Computed values

formula; symmetry; system; method; remark; volume [Å³/atom]; measured
Mg3Nb2O8; Cmce; -; r²SCAN; -; 12.0; -
Sc4SnSiN; Cmcm; -; r²SCAN; -; 19.3; -
ZrHfSbAs; P-3m1; -; mBEEF; -; 21.4; -
GeSiC2; P-6m2; +0.5% uniaxial strain along [1-100]; GFN1-xTB (tight binding); doubtful: it relaxed to a cell whose proportions differ from the given one's by over 8%; 18.3; -
Fe₈Mn₃O₁₆; P2; -; r2SCAN+U; -; 11.0; -
Sn₃Ni₄Sb; Cm; -; SevenNet-l3i5 (machine-learned potential); -; 17.4; -
VY₃O₆; Cmc2₁; -; r2SCAN+U; -; 13.4; -
Ca2IrCdC; P4/mmm; -; PET-OMat-S (machine-learned potential); -; 20.9; -
CaGeIn₄Se₈; R3m; -; r²SCAN; -; 27.8; -
Tl4AsBi3; P-43m; -; GGA-PBEsol; -; 37.6; -
LiHfRhPb; F-43m; -; r²SCAN; -; 17.1; -
Ag₃Pt; Pm-3m; -1% equibiaxial strain in (111); HSE; -; 16.7; -
La₃AsO₃; C2/m; -; r²SCAN; -; 21.1; -
Ba₅SSe₄; Immm; -; LDA; -; 33.4; -
(NH₃OH)₂SiF₆·2H₂O; C2/c; -; r2SCAN+rVV10; -; 7.6; volume 8.07 Å³/atom (diffraction)
Ag₄Ni₃Co; R3m; -; r²SCAN; -; 14.1; -
Co₇Fe₂; P-31m; -; GGA-PBEsol; -; 10.6; -
Ta₃Sr₂NaO₉; P-3m1; -; r²SCAN; -; 12.8; -
HgMg₂S₃; Fdd2; -; r2SCAN+rVV10; -; 23.4; -
B₃N₂As; P3m1; -; GFN1-xTB (tight binding); -; 8.4; -
GaCo₂Y₃; P4/mmm; -; r²SCAN; -; 20.8; -
InMg₂N; P-3m1; -; GGA-PBEsol; -; 16.8; -
Ca5Ga9; Cmcm; -; r²SCAN; -; 21.6; -
Sc₆CuS₅; C2/m; -; r²SCAN; -; 17.9; -